Formula	Symmetry	Method	Volume [Å³ per atom]	observed
BaCuPTe4	I-4	SevenNet-l3i5 (machine-learned potential)	35.8	-
Ba3V2O8	R-3m	r2SCAN+rVV10	15.7	volume = 15.88 Å³/atom (diffraction)